## BaMoO4 (tetragonal, I41/a, 24 atoms per cell, ball-milled 30 min at 850 rpm, 27 nm crystallites, powder XRD)
Experimental results
conventional cell volume: 399.3 Å³, or 16.64 Å³ per atom

## BaMnO3 (hexagonal, P63/mmc, Z = 2)
Experimental results
conventional cell volume: 134.9 Å³, or 13.49 Å³ per atom

## Pt3Zr (Pm-3m, Z = 1)
Experimental results
conventional cell volume: 63.52 Å³, or 15.88 Å³ per atom

## Nb5Ga13 (Cmmm, Z = 2, diffraction)
Experimental results
conventional cell volume: 575.7 Å³, or 15.99 Å³ per atom

## HoAs (Fm-3m, Z = 4, diffraction)
Experimental results
conventional cell volume: 192.2 Å³, or 24.02 Å³ per atom

## Tl2Cd2S3O12 (P212121, Z = 4, 85 K, diffraction)
Experimental results
conventional cell volume: 1112 Å³, or 14.63 Å³ per atom

## ZrNBr (Pmmn, 6 atoms per cell)
Experimental results
conventional cell volume: 128.2 Å³, or 21.37 Å³ per atom

## Sc4C3 (cubic, anti-Th3P4 type, I-43d, Z = 4, carbon-rich side, in equilibrium with higher carbide, diffraction)
Experimental results
conventional cell volume: 374.3 Å³, or 13.37 Å³ per atom

## PrOCl (PbFCl type, P4/nmm, 6 atoms per cell)
Experimental results
conventional cell volume: 110.8 Å³, or 18.47 Å³ per atom

## Er2Si3Rh (P63/mmc, 24 atoms per cell)
Experimental results
conventional cell volume: 442.1 Å³, or 18.42 Å³ per atom

## LaC2 (CaC2 type, I4/mmm, Z = 2)
Experimental results
conventional cell volume: 101.5 Å³, or 16.91 Å³ per atom

## Rb4Al2S5 (Pna21, Z = 4, single crystal, 123 K, single-crystal X-ray diffraction)
Experimental results
conventional cell volume: 1256 Å³, or 28.54 Å³ per atom

## Li (Im-3m, 2 atoms per cell, 293 K, diffraction)
Experimental results
conventional cell volume: 43.21 Å³, or 21.61 Å³ per atom

## LaPO4 (P21/c, 24 atoms per cell, diffraction)
Experimental results
conventional cell volume: 305.7 Å³, or 12.74 Å³ per atom

## PrMg12 (I4/mmm, Z = 2, diffraction)
Experimental results
conventional cell volume: 639.4 Å³, or 24.59 Å³ per atom

## BaTb2CoO5 (Immm, 18 atoms per cell, polycrystal, X-ray diffraction)
Experimental results
conventional cell volume: 252.9 Å³, or 14.05 Å³ per atom